DFT results

GGA-PBE run on GdN in Fm-3m finished: mass density = 9.19 g/cm3, formation energy ΔE_cp relative to the most competing phases = -1555 meV atom⁻¹, cohesive energy = 6.04 eV/atom, electronic density of states at the Fermi level N(E_F) = 0.04 per eV per atom; vs measured: density = 9.1 g/cm³ (cubic, 298 K)
r²SCAN run on Na2Se (sodium selenide) in Fm-3m, keeping the Na2S lattice (remark: doubtful) finished: hole eff. mass (directional harmonic avg.) = 0.864 m₀
DD-r2SCANH with spin-orbit coupling run on AgBr2 (silver bromide) in P-1 finished: theoretical band gap = 2.04 eV
r2SCAN+rVV10 run on Y2NiSb4 (yttrium nickel antimonide) in P-4m2 finished: V/N = 24.6 Å3/atom
r²SCAN run on Ag-Bi compound AgBi2 in I4/mcm finished: E_f = 0.17 eV/atom
GGA-PBEsol run on Li-Pd-In compound LiPdIn2 in Fm-3m finished: V/N = 17.3 Å3/atom
the study of a defect (r2SCAN, against HSE06's band edges) run on cubic BAs in F-43m, interstitial H finished: defect formation energy for a midgap Fermi level, minimized over the allowed atomic chemical potentials = 3.15 eV
r2SCAN+D4 run on NbO2Br in Ama2 finished: V/N = 17.6 Å3/atom
r²SCAN run on ScCo3B2 (scandium cobalt boride) in P6/mmm finished: magnetization M = 0.00 Bohr magnetons per atom
r²SCAN run on ZrTiGa in P63/mmc finished: mass density = 6.44 g/cm3, cohesive energy = 4.87 eV/atom, electronic density of states at the Fermi level N(E_F) = 0.91 per eV per atom
vdW-DF-cx run on Au-In-Sn compound AuIn2Sn in P-6m2 finished: V/N = 23.9 Å3/atom
GGA-PBE run on Nb-Ru-Ir compound NbRu2Ir in P4/mmm finished: V/N = 14.9 Å3/atom
r²SCAN run on MoO2Cl2 in Fmm2 finished: mass density = 3.00 g/cm3, formation energy ΔE_cp relative to the most competing phases = -45 meV atom⁻¹, cohesive energy = 4.41 eV/atom; vs measured: MoO2Cl2 (phase not stated): density = 3.31 g/cm³ (290 K)
r²SCAN run on SnGeI4 in P2_1 finished: electron effective mass m* = 0.33 m₀
GGA-PBEsol run on NaSbF6 in Fm-3m, +1.5% [111] uniaxial strain finished: lowest zone-centre optic mode frequency (negative when imaginary) = -34.23 cm-1
PBE0@PBE run on Be2C (beryllium carbide) in Fm-3m finished: theoretical E_g^dir = 5.749 eV
r2SCAN+U run on Li2Ca3V2F12 (lithium calcium vanadium fluoride) in C2/m finished: mass density = 3.00 g/cm3, formation energy ΔE_cp relative to the most competing phases = 80 meV atom⁻¹
HSE06 run on TlVO2(TeO3) in Pna2_1 finished: theoretical minimum direct energy gap = 3.56 eV
r²SCAN run on SbOF in Pna2_1 finished: mass density = 4.85 g/cm3, cohesive energy = 3.96 eV/atom
r²SCAN run on HgTe (mercury telluride) in F-43m, external pressure of 4 GPa finished: unit-cell edge length a = 6.402 Å, mass density = 8.307 g/cm3, mean NN distance = 2.772 Å, shortest center-to-vertex distance in the Hg coordination polyhedron = 2.772 Å, longest Hg–neighbour distance in the first coordination sphere = 2.772 Å, dilatation ΔV/V = -7.800 %; vs measured: HgTe (F-43m) at ambient pressure: density = 8.17 g/cm³; HgTe (zincblende, F-43m) at ambient pressure: a = 6.453 Å (300 K)
r²SCAN run on antifluorite Sr2Si finished: V/N = 37.0 Å3/atom; vs measured: Sr2Si (Pnma): volume = 33.35 Å³/atom (diffraction)
r2SCAN+rVV10 run on Ba2PI in R-3m finished: V/N = 39.9 Å3/atom
GGA-PBE run on Tm3O3(BO3) in P2_1/m finished: mass density = 8.26 g/cm3
GGA-PBE run on Si2GeSn in P-4m2, -1.5% (001) biaxial strain finished: V/N = 24.4 Å3/atom